{"formula": "luzonite (Cu3AsS4)", "xc": "DFT-r2SCAN", "orientation-averaged linear expansion coefficient α(300 K) [×10⁻⁶ K⁻¹]": 12.6, "mean coefficient of linear thermal expansion from 300 to 1000 K [×10⁻⁶ K⁻¹]": 14.0, "coefficient of thermal expansion at 300 K in the full quasiharmonic approximation [×10⁻⁶ K⁻¹]": 13.5, "electronic thermal expansion coefficient αel [×10⁻⁶ K⁻¹]": 0.3, "mode-averaged Grüneisen parameter ⟨γ⟩ at T = 300 K": 1.42, "thermal pressure coefficient γV at 300 K [MPa/K]": 3.0, "experiment": "Cu3AsS4 (enargite, Pmn21): linear thermal expansion coefficient 3.2 10⁻⁶/K"}
{"formula": "Cr3Si-type Mo3Si", "xc": "DFT-r2SCAN", "orientation-averaged linear expansion coefficient α(300 K) [×10⁻⁶ K⁻¹]": 5.8, "mean coefficient of linear thermal expansion from 300 to 1000 K [×10⁻⁶ K⁻¹]": 6.3, "coefficient of thermal expansion at 300 K in the full quasiharmonic approximation [×10⁻⁶ K⁻¹]": 5.9, "mode-averaged Grüneisen parameter ⟨γ⟩ at T = 300 K": 1.75, "thermal pressure coefficient γV at 300 K [MPa/K]": 4.5, "relative volume increase due to zero-point motion [% of volume]": 0.33, "experiment": "linear thermal expansion coefficient 6.6 10⁻⁶/K (cubic, single crystal, 293 to 1073 K)"}
{"formula": "AlB2-type ZrB2", "sg": "P6/mmm", "xc": "DFT-r2SCAN", "orientation-averaged linear expansion coefficient α(300 K) [×10⁻⁶ K⁻¹]": 5.0, "mean coefficient of linear thermal expansion from 300 to 1000 K [×10⁻⁶ K⁻¹]": 6.7, "coefficient of thermal expansion at 300 K in the full quasiharmonic approximation [×10⁻⁶ K⁻¹]": 5.1, "mode-averaged Grüneisen parameter ⟨γ⟩ at T = 300 K": 1.37, "thermal pressure coefficient γV at 300 K [MPa/K]": 3.6, "relative volume increase due to zero-point motion [% of volume]": 0.78, "experiment": "linear thermal expansion coefficient 5.9 10⁻⁶/K (AlB2 type (C32), ceramic)"}
{"formula": "Nb3B4", "sg": "#71", "xc": "DFT-r2SCAN", "orientation-averaged linear expansion coefficient α(300 K) [×10⁻⁶ K⁻¹]": 5.3, "mean coefficient of linear thermal expansion from 300 to 1000 K [×10⁻⁶ K⁻¹]": 6.8, "coefficient of thermal expansion at 300 K in the full quasiharmonic approximation [×10⁻⁶ K⁻¹]": 5.4, "electronic thermal expansion coefficient αel [×10⁻⁶ K⁻¹]": 0.1, "mode-averaged Grüneisen parameter ⟨γ⟩ at T = 300 K": 1.58, "thermal pressure coefficient γV at 300 K [MPa/K]": 4.4, "experiment": "linear thermal expansion coefficient 9.9 10⁻⁶/K (300 to 1300 K)"}
{"formula": "Ru2CaBa3O9", "sg": "#164", "xc": "DFT-r2SCAN", "orientation-averaged linear expansion coefficient α(300 K) [×10⁻⁶ K⁻¹]": 10.3, "mean coefficient of linear thermal expansion from 300 to 1000 K [×10⁻⁶ K⁻¹]": 11.6, "coefficient of thermal expansion at 300 K in the full quasiharmonic approximation [×10⁻⁶ K⁻¹]": 10.9, "mode-averaged Grüneisen parameter ⟨γ⟩ at T = 300 K": 1.64, "thermal pressure coefficient γV at 300 K [MPa/K]": 3.9, "relative volume increase due to zero-point motion [% of volume]": 0.71}
{"formula": "chalcopyrite AgAlSe2", "sg": "I-42d", "xc": "DFT-r2SCAN", "orientation-averaged linear expansion coefficient α(300 K) [×10⁻⁶ K⁻¹]": 6.6, "mean coefficient of linear thermal expansion from 300 to 1000 K [×10⁻⁶ K⁻¹]": 7.2, "coefficient of thermal expansion at 300 K in the full quasiharmonic approximation [×10⁻⁶ K⁻¹]": 6.8, "mode-averaged Grüneisen parameter ⟨γ⟩ at T = 300 K": 0.73, "thermal pressure coefficient γV at 300 K [MPa/K]": 1.1, "relative volume increase due to zero-point motion [% of volume]": 0.42}
{"formula": "VMoO5", "sg": "P4/n", "xc": "r2SCAN+U+rVV10", "orientation-averaged linear expansion coefficient α(300 K) [×10⁻⁶ K⁻¹]": 20.0, "mode-averaged Grüneisen parameter ⟨γ⟩ at T = 300 K": 0.81, "thermal pressure coefficient γV at 300 K [MPa/K]": 1.9, "relative volume increase due to zero-point motion [% of volume]": 0.86, "V(300 K) [Å3/atom]": 12.92, "density at 300 K [g/cm³]": 4.16, "experiment": "volume 13.30 Å³/atom (diffraction)"}
{"formula": "AlIn3P4", "sg": "#215", "xc": "DFT-r2SCAN", "orientation-averaged linear expansion coefficient α(300 K) [×10⁻⁶ K⁻¹]": 4.6, "mean coefficient of linear thermal expansion from 300 to 1000 K [×10⁻⁶ K⁻¹]": 5.4, "coefficient of thermal expansion at 300 K in the full quasiharmonic approximation [×10⁻⁶ K⁻¹]": 4.7, "mode-averaged Grüneisen parameter ⟨γ⟩ at T = 300 K": 0.67, "thermal pressure coefficient γV at 300 K [MPa/K]": 1.0, "relative volume increase due to zero-point motion [% of volume]": 0.42}
{"formula": "L21 SnVFe2", "xc": "DFT-r2SCAN", "orientation-averaged linear expansion coefficient α(300 K) [×10⁻⁶ K⁻¹]": 12.5, "mean coefficient of linear thermal expansion from 300 to 1000 K [×10⁻⁶ K⁻¹]": 13.4, "coefficient of thermal expansion at 300 K in the full quasiharmonic approximation [×10⁻⁶ K⁻¹]": 13.4, "electronic thermal expansion coefficient αel [×10⁻⁶ K⁻¹]": 0.3, "mode-averaged Grüneisen parameter ⟨γ⟩ at T = 300 K": 1.92, "thermal pressure coefficient γV at 300 K [MPa/K]": 5.4}
{"formula": "GeTa2O6", "sg": "#9", "xc": "DFT-r2SCAN", "orientation-averaged linear expansion coefficient α(300 K) [×10⁻⁶ K⁻¹]": 3.4, "mean coefficient of linear thermal expansion from 300 to 1000 K [×10⁻⁶ K⁻¹]": 4.5, "coefficient of thermal expansion at 300 K in the full quasiharmonic approximation [×10⁻⁶ K⁻¹]": 3.5, "mode-averaged Grüneisen parameter ⟨γ⟩ at T = 300 K": 0.50, "thermal pressure coefficient γV at 300 K [MPa/K]": 1.2, "relative volume increase due to zero-point motion [% of volume]": 0.50}
{"formula": "AlCr2C", "sg": "#160", "xc": "DFT-r2SCAN", "orientation-averaged linear expansion coefficient α(300 K) [×10⁻⁶ K⁻¹]": 9.5, "mean coefficient of linear thermal expansion from 300 to 1000 K [×10⁻⁶ K⁻¹]": 11.2, "coefficient of thermal expansion at 300 K in the full quasiharmonic approximation [×10⁻⁶ K⁻¹]": 9.9, "electronic thermal expansion coefficient αel [×10⁻⁶ K⁻¹]": 0.1, "mode-averaged Grüneisen parameter ⟨γ⟩ at T = 300 K": 1.54, "thermal pressure coefficient γV at 300 K [MPa/K]": 4.5, "experiment": "AlCr2C (211 MAX phase, P63/mmc): linear thermal expansion coefficient 13 10⁻⁶/K (polycrystal, dilatometry)"}
{"formula": "perovskite SrGeO3", "xc": "DFT-r2SCAN", "orientation-averaged linear expansion coefficient α(300 K) [×10⁻⁶ K⁻¹]": 11.7, "mean coefficient of linear thermal expansion from 300 to 1000 K [×10⁻⁶ K⁻¹]": 13.5, "coefficient of thermal expansion at 300 K in the full quasiharmonic approximation [×10⁻⁶ K⁻¹]": 12.6, "mode-averaged Grüneisen parameter ⟨γ⟩ at T = 300 K": 2.17, "thermal pressure coefficient γV at 300 K [MPa/K]": 6.5, "relative volume increase due to zero-point motion [% of volume]": 0.97}